* Cl1 Mo1 O4 Sm1 (C2/m): HSE06 (remark: 4f levels left out) calculated direct band gap 4.32 eV
* Ag2SrO2 (I41/amd): r²SCAN magnetization M 0.00 μB/atom
* GaSb(PO4)2 (C2): r²SCAN r2SCAN high-frequency relative permittivity 2.75
* rh-indium oxide, [1-100]–[0001] shear strain: +3%: r²SCAN static dielectric constant 12.2
* tetragonal BaO2 (I4/mmm), +1% uniaxial strain along [100]: PBEsol average volume per atom 16.1 Å³ per atom [experimental value: unstrained BaO2 (I4/mmm): volume 16.52 Å³/atom (diffraction)]
* Y2ZnN2S (P63/mmc): r²SCAN crystallographic density Dx 4.62 g/cm3, E_compound − E_competing phases 27 meV atom⁻¹, cohesive energy Ec 5.31 eV per atom
* Rb1 Se2 Zr1 (R-3m): r²SCAN+rVV10 magnetization M 0.00 μB/atom
* sodium bismuth sulfide (I41/amd): HSE06+D3 average volume per atom 22.0 Å³ per atom
* Co1 Re1 Ta2 (Fm-3m): r²SCAN crystallographic density Dx 16.25 g/cm3, E_compound − E_competing phases 41 meV atom⁻¹, cohesive energy Ec 7.36 eV per atom, total DOS at the Fermi energy 0.33 per eV per atom
* La2 Ni2 O7 Sr2 (C2/m), transition: Néel: r²SCAN+U fit to orders θCW (fit to energies of magnetic configurations) -392 K, spin-wave bandwidth (total-energy mapping method) 106 meV, magnon speed from a fit to the energies of magnetic configurations 52.2 km s⁻¹
* As1 Ga3 Sb2 (I-4m2), +2.4% [001] uniaxial strain: MACE-MPA-0+D3(BJ) (machine-learned potential) lowest optical-branch frequency at the BZ center (negative for an imaginary mode) 53.58 cm⁻¹
* radium selenide (Cmcm): r²SCAN+rVV10 average volume per atom 36.1 Å³ per atom
* AlO(OH) (R3m): optB86b-vdW magnetization M 0.00 μB/atom
* Cs2PdS2 (Immm): HSE06 calculated E_gap 2.21 eV
* Bi1 Se1 Y1 (P4/nmm): PBE crystallographic density Dx 7.62 g/cm3, E_compound − E_competing phases 73 meV atom⁻¹, cohesive energy Ec 4.31 eV per atom, total DOS at the Fermi energy 0.11 per eV per atom
* Cd1 Na1 O6 Sb3 (P3): r²SCAN magnetization M 0.00 μB/atom
* Bi1 S1 Se1 Tl1 (C2/m): PBE lowest optical-branch frequency at the BZ center (negative for an imaginary mode) 33.73 cm⁻¹
* double perovskite Sr2CaWO6 (P21/c): HSE06 average volume per atom 13.8 Å³ per atom [experimental value: volume 13.84 Å³/atom (293 K, diffraction)]
* Ag2 Br1 I1 (Pna21): r²SCAN+rVV10 crystallographic density Dx 5.48 g/cm3, E_compound − E_competing phases 48 meV atom⁻¹, cohesive energy Ec 2.62 eV per atom
* Cs2 F6 Hg1 Zn1 (Fm-3m): r²SCAN r2SCAN high-frequency relative permittivity 2.83
* Bi2 Ca3 Sb1 (P63/mcm): r²SCAN crystallographic density Dx 5.37 g/cm3, E_compound − E_competing phases 5 meV atom⁻¹, cohesive energy Ec 3.22 eV per atom, total DOS at the Fermi energy 0.27 per eV per atom
* rock-salt zirconium nitride (Fm-3m): PBE average DOS within approximately ±0.2 eV of the Fermi level 0.337 states/eV per atom, Fermi-surface average of vF 10.15 10⁵ m/s, Voigt–Reuss–Hill shear modulus 149.8 GPa, polycrystalline Young's modulus (Hill) 374.5 GPa, second-order elastic constant C11 529.7 GPa, second-order elastic constant C12 110.5 GPa [experimental value: shear modulus 160 GPa, Young's modulus 510 GPa (fcc), C11 471 GPa (rock salt), C12 88 GPa (rock salt)]
* Mg2PoBr2 (R-3m): HSE06+D3 calculated E_gap 1.54 eV
* Hg1 Te2 Zn1 (P-4m2): PBEsol (remark: without LO-TO splitting) highest-frequency Γ mode without LO–TO splitting 175 cm⁻¹
* Ge1 N8 Si4 Sn1 (Pm), carbon incorporated on the nitrogen sublattice (site 3 of 8), on 1 of 16 sublattice sites: SCAN (remark: doubtful: it includes the strain energy of another functional's geometry) energy of substitution 3.39 eV
* Nb2 Ta1 Ti1 (Fm-3m): PBE formation energy from the elements 0.04 eV per atom
* Cd1 K2 Sb2 Zn1 (P-6m2): r²SCAN bulk modulus B 26 GPa
* zinc-blende CdSe (F-43m): GW (G₀W₀@PBE) calculated E_gap 1.27 eV [experimental value: band gap 1.7 eV (sphalerite, 300 K, direct)]
* rock-salt silver bromide (Fm-3m), at 8 GPa: PBEsol Voigt–Reuss–Hill shear modulus 12.51 GPa, polycrystalline Young's modulus (Hill) 35.92 GPa, second-order elastic constant C11 154.9 GPa, second-order elastic constant C12 61.73 GPa, second-order elastic constant C44 2.90 GPa [experimental value: AgBr (Fm-3m) at ambient pressure: shear modulus 8.7 GPa (treated as isotropic solid), Young's modulus 24.7 GPa; AgBr (bromyrite, Fm-3m) at ambient pressure: C44 7.2 GPa (single crystal, 299 K); AgBr (rock salt, Fm-3m) at ambient pressure: C11 56.2 GPa (single crystal), C12 32.8 GPa (single crystal)]
* silver aluminum sulfide (P3m1), -0.75% [0001] uniaxial strain: PBEsol lattice parameter along the a axis 3.504 angstrom, lattice parameter c 6.706 angstrom, crystallographic density Dx 4.633 g/cm3, nearest-neighbor distance averaged over all atoms 2.395 angstrom, shortest Ag–neighbor distance in the first coordination shell 2.382 angstrom, maximum first-shell bond length around silver 2.637 angstrom [experimental value: unstrained AgAlS2 (chalcopyrite, I-42d): density 3.94 g/cm³; unstrained AgAlS2 (P3m1): a = 3.5, c = 6.84 Å (diffraction)]
* La1 Mn6 O12 Si1 (R-3): r²SCAN magnetization M 0.05 μB/atom
* half-Heusler LiMgBi (F-43m): r²SCAN crystallographic density Dx 5.15 g/cm3, E_compound − E_competing phases 181 meV atom⁻¹, cohesive energy Ec 2.22 eV per atom